Calculated properties

compound; symmetry; system; method; result; experiment
MgZn2CrN4; Pmn2_1, no. 31; calculated at 300 K; r2SCAN meta-GGA; "lattice thermal conductivity (kL) 25 W/(m·K); lattice thermal conductivity κl in the absence of isotopic disorder 26 W/(m·K); phonon thermal conductivity for a grain size of 100 nm 8.8 W/(m·K); lattice thermal diffusivity αL 9.7 mm²/s; isochoric volumetric heat capacity 2.60 MJ/(m³ K); heat-capacity-weighted anharmonic phonon linewidth as a percentage of frequency 1.2"; -
ZnAlON; Pmc21; at 300 K; r2SCAN meta-GGA; "lattice thermal conductivity (kL) 26 W/(m·K); lattice thermal conductivity κl in the absence of isotopic disorder 27 W/(m·K); phonon thermal conductivity for a grain size of 100 nm 11 W/(m·K); lattice thermal diffusivity αL 9.8 mm²/s; isochoric volumetric heat capacity 2.63 MJ/(m³ K); heat-capacity-weighted anharmonic phonon linewidth as a percentage of frequency 1.0"; -
MgTi2O5; Cmcm, no. 63; calculated at 600 K; r2SCAN meta-GGA; "phononic part of the thermal conductivity for heat flow along the crystallographic a axis 3.1 W/(m·K); lattice thermal conductivity κl in the b direction 2.0 W/(m·K); c-axis phonon thermal conductivity kph 2.5 W/(m·K)"; -
Cu2MgO4; I4_1/a, no. 88; calculated at 300 K; r2SCAN meta-GGA; "phononic part of the thermal conductivity for heat flow along the crystallographic a axis 6.3 W/(m·K); lattice thermal conductivity κl in the b direction 6.3 W/(m·K); c-axis phonon thermal conductivity kph 5.8 W/(m·K)"; -
Ca4PdO6; R-3c; at 600 K; r2SCAN meta-GGA; "lattice thermal conductivity (kL) 2.3 W/(m·K); lattice thermal conductivity κl in the absence of isotopic disorder 2.3 W/(m·K); phonon thermal conductivity for a grain size of 100 nm 2.1 W/(m·K); lattice thermal diffusivity αL 0.75 mm²/s; isochoric volumetric heat capacity 3.09 MJ/(m³ K); heat-capacity-weighted anharmonic phonon linewidth as a percentage of frequency 4.8"; -
stannite Cu2CoSiS4; -; calculated at 300 K; r2SCAN meta-GGA; "phononic part of the thermal conductivity for heat flow along the crystallographic a axis 10 W/(m·K); lattice thermal conductivity κl in the b direction 10 W/(m·K); c-axis phonon thermal conductivity kph 8.0 W/(m·K)"; -
Ga2Se5; I4/m, no. 87; calculated at 300 K; r2SCAN+rVV10; "phononic part of the thermal conductivity for heat flow along the crystallographic a axis 2.9 W/(m·K); lattice thermal conductivity κl in the b direction 2.9 W/(m·K); c-axis phonon thermal conductivity kph 5.2 W/(m·K)"; -
AgFeF5; C2/c, no. 15; calculated at 300 K; r2SCAN+U; "phononic part of the thermal conductivity for heat flow along the crystallographic a axis 2.3 W/(m·K); lattice thermal conductivity κl in the b direction 2.5 W/(m·K); c-axis phonon thermal conductivity kph 2.2 W/(m·K)"; -
KSbS2; C2/c, no. 15; calculated at 300 K; r2SCAN+rVV10; "lattice thermal conductivity (kL) 1.7 W/(m·K); lattice thermal conductivity κl in the absence of isotopic disorder 1.7 W/(m·K); phonon thermal conductivity for a grain size of 100 nm 1.4 W/(m·K); lattice thermal diffusivity αL 1.3 mm²/s; isochoric volumetric heat capacity 1.36 MJ/(m³ K); heat-capacity-weighted anharmonic phonon linewidth as a percentage of frequency 4.1"; thermal conductivity 1.58 W/(m K) (300 K)
orthorhombic perovskite SrSnO3; Pnma, no. 62; calculated at 600 K; r2SCAN meta-GGA; "lattice thermal conductivity (kL) 2.7 W/(m·K); lattice thermal conductivity κl in the absence of isotopic disorder 2.7 W/(m·K); phonon thermal conductivity for a grain size of 100 nm 2.3 W/(m·K); lattice thermal diffusivity αL 0.91 mm²/s; isochoric volumetric heat capacity 2.94 MJ/(m³ K); heat-capacity-weighted anharmonic phonon linewidth as a percentage of frequency 6.1"; -
BaAl2O4; Ama2, no. 40; calculated at 300 K; r2SCAN meta-GGA; "lattice thermal conductivity (kL) 1.8 W/(m·K); lattice thermal conductivity κl in the absence of isotopic disorder 1.8 W/(m·K); lattice thermal diffusivity αL 0.90 mm²/s; isochoric volumetric heat capacity 1.98 MJ/(m³ K)"; -
BaAlSi4O3N5; Cmc2_1, no. 36; calculated at 600 K; r2SCAN meta-GGA; "phononic part of the thermal conductivity for heat flow along the crystallographic a axis 2.9 W/(m·K); lattice thermal conductivity κl in the b direction 1.6 W/(m·K); c-axis phonon thermal conductivity kph 2.0 W/(m·K)"; -
Li2BaMnV2O8; P-3, no. 147; calculated at 300 K; r2SCAN+U; "phononic part of the thermal conductivity for heat flow along the crystallographic a axis 3.3 W/(m·K); lattice thermal conductivity κl in the b direction 3.3 W/(m·K); c-axis phonon thermal conductivity kph 2.8 W/(m·K)"; -
ordered Ge0.125Si0.875O2; P3_121, no. 152; calculated at 600 K; r2SCAN meta-GGA; "lattice thermal conductivity (kL) 2.4 W/(m·K); lattice thermal conductivity κl in the absence of isotopic disorder 2.4 W/(m·K); phonon thermal conductivity for a grain size of 100 nm 2.2 W/(m·K); lattice thermal diffusivity αL 0.87 mm²/s; isochoric volumetric heat capacity 2.73 MJ/(m³ K); heat-capacity-weighted anharmonic phonon linewidth as a percentage of frequency 4.3"; -
MgNiF4; I4_1md, no. 109; calculated at 300 K; r2SCAN+U; "lattice thermal conductivity (kL) 14 W/(m·K); lattice thermal conductivity κl in the absence of isotopic disorder 14 W/(m·K); phonon thermal conductivity for a grain size of 100 nm 10 W/(m·K); lattice thermal diffusivity αL 4.5 mm²/s; isochoric volumetric heat capacity 3.09 MJ/(m³ K); heat-capacity-weighted anharmonic phonon linewidth as a percentage of frequency 1.3"; -
La6Al2GeS14; P3; at 600 K; r2SCAN meta-GGA; "phononic part of the thermal conductivity for heat flow along the crystallographic a axis 0.91 W/(m·K); lattice thermal conductivity κl in the b direction 0.91 W/(m·K); c-axis phonon thermal conductivity kph 0.90 W/(m·K)"; -